Measured properties

| formula | conventional cell volume [Å³], experimental |
|---|---|
| CeRh3Si2 (orthorhombic ErRh3Si2 type, Imma, Z = 4, single crystal, 293 K, single-crystal x-ray diffraction) | 389.1 |
| C12H10Cl2HgN2O4 (P-1, Z = 1, 298 K, diffraction) | 360.6 |